Calculated properties

Q: What does r2SCAN meta-GGA give for CrO6Sc3 (11-23) (space group R-3, no. 148)?
A: The surface ionization energy is 4.74 eV.

Q: What does r2SCAN meta-GGA give for BH4NO8P2Zn (space group P-1, no. 2)?
A: The mean Bader charge (N) is -1.17 e, the mean Bader charge (H) is 0.51 e, the mean Bader charge (Zn) is 1.41 e, the mean Bader charge (B) is 2.46 e, the mean Bader charge (P) is 3.89 e and the mean Bader charge (O) is -1.56 e.

Task: estimate the r2SCAN meta-GGA result for LaP2Pd8 (space group C2/m, no. 12).
Answer: reflectance (450 nm) 54 %, reflectance (550 nm) 54 %, reflectance (633 nm) 59 % and reflectance (650 nm) 60 %

Task: estimate the r2SCAN meta-GGA result for Pd3RhSc4 (space group P4/mmm, no. 123).
Answer: phonon-limited resistivity at 300 K 11.0 μΩ cm

Task: estimate the DFT (PBEsol) result for CoV (space group Pm-3m, no. 221).
Answer: net magnetic moment 0.91 μB/atom

Q: What does HSE06 hybrid DFT give for BiCdK3MgO6 (space group C2, no. 5)?
A: The density is 5.349 g/cm³, the mean distance to the nearest neighbour is 2.276 Å, the lattice constant a is 5.724 Å, the lattice constant b is 9.922 Å, the lattice constant c is 6.400 Å and the β of the conventional cell is 107.3 °.

Task: estimate the DFT-LDA result for Al4Co2Pt (space group R3m, no. 160) (R3m-type order, 75% pairs of dissimilar atoms) (remark: doubtful: it includes the strain energy of another functional's geometry).
Answer: energy relative to the R-3m order with 100% unlike pairs -15.08 meV/atom

Q: What does RPA, on RPBE's structures give for Ga3LaPd2 (11-21) (space group P6/mmm, no. 191) (sites: 1)?
A: The adsorption energy of H in the RPA is -0.26 eV.

Q: What does r2SCAN+U give for O3ScTi (space group R-3, no. 148)?
A: The electron mass (in the ab plane) is 4.8 m_e and the electron mass (along c) is 5.2 m_e.

Q: What does HSE06 with spin–orbit coupling give for electrons as charge carriers in perovskite F3KMg?
A: The highest power factor over relaxation time (300 K) is 3.0 ×10¹⁰ W/(m K² s), the highest power factor over relaxation time (600 K) is 8.4 ×10¹⁰ W/(m K² s) and the highest power factor over relaxation time (900 K) is 15 ×10¹⁰ W/(m K² s).

Task: estimate the r2SCAN meta-GGA result for CdMg3S4 (space group P-43m, no. 215).
Answer: elastic constant (C11) 74.6 GPa, elastic constant (C12) 52.8 GPa and elastic constant (C44) 30.0 GPa

Task: estimate the r2SCAN meta-GGA result for Na3CmF8 (space group I4/mmm).
Answer: sizes of spin moments (with spin-orbit coupling, Cm) 4.87 μB and net spin moment (with spin-orbit coupling) 4.83 μB per formula unit

Q: What does r2SCAN meta-GGA give for Ca3Mg7Rh4 (space group C2/m, no. 12)?
A: The absorption of a small sphere in water (400 to 700 nm) is 21 μm²/μm³ and the absorption of a small sphere in water (700 to 1350 nm) is 4.8 μm²/μm³.

Task: estimate the r2SCAN meta-GGA result for PtGaTaO6 (space group P42nm) (at 600 K).
Answer: frequency below which heat is carried (50%) 67 cm-1 and frequency below which heat is carried (90%) 183 cm-1

Q: What does r2SCAN+rVV10 give for BaScSe2 (space group R-3m)?
A: The resistivity times mean free path along worst axis is 20.8 ×10⁻¹⁶ Ω m².

Task: estimate the r2SCAN with spin–orbit coupling result for holes in BaTa2N4 (space group Cc).
Answer: Seebeck coefficient at 300 K (doping 1e+18 per cm³) 665 μV/K, Seebeck coefficient at 300 K (doping 1e+19 per cm³) 467 μV/K, Seebeck coefficient at 300 K (doping 1e+20 per cm³) 272 μV/K and Seebeck coefficient at 300 K (doping 1e+21 per cm³) 100 μV/K

Task: estimate the mBJ result for CuAu-ordered GaInP2 (space group P-4m2, no. 115) (under biaxial strain of +2.4% in the (001) plane, other dimensions fixed).
Answer: mean electron effective mass 0.14 m_e
Experiment gives GaInP2 (alloy, F-43m) an electron mass of 0.092 m_e (film, optically detected cyclotron resonance).

Task: estimate the r2SCAN meta-GGA result for AgAu2In2Sn (space group P-4m2, no. 115) (under biaxial strain of -2.25% in the (001) plane).
Answer: lowest optical phonon at the zone centre (negative if imaginary) 38.62 cm⁻¹

Q: What does HSE06 hybrid DFT give for AsMg6N2Sb (space group P4/mmm, no. 123)?
A: The calculated band gap is 1.82 eV.

Q: What does r2SCAN+rVV10 give for TlAcI (space group R-3m)?
A: The distance to the next valence band is 0.29 eV.

Task: estimate the r2SCAN meta-GGA result for Ni2Te3Y (space group P21/m, no. 11).
Answer: mean Bader basin volume (Y) 16.4 Å³, mean Bader basin volume (Ni) 14.7 Å³ and mean Bader basin volume (Te) 34.5 Å³

Task: estimate the r2SCAN+rVV10 result for Cl5Cs2In3 (space group C2/m, no. 12).
Answer: energy above hull 119 meV/atom, cohesive energy 3.08 eV/atom and density 3.91 g/cm³

Q: What does DFT (PBEsol) give for MgZn2C3N6 (space group C2/m)?
A: The formation energy is -0.24 eV/atom.

Task: estimate the r2SCAN+rVV10 result for hexagonal GaTe (space group P63/mmc).
Answer: density 5.38 g/cm³, energy above competing phases -83 meV/atom and cohesive energy 3.18 eV/atom
Experiment gives GaTe (monoclinic, C2/m) a density of 5.44 g/cm³.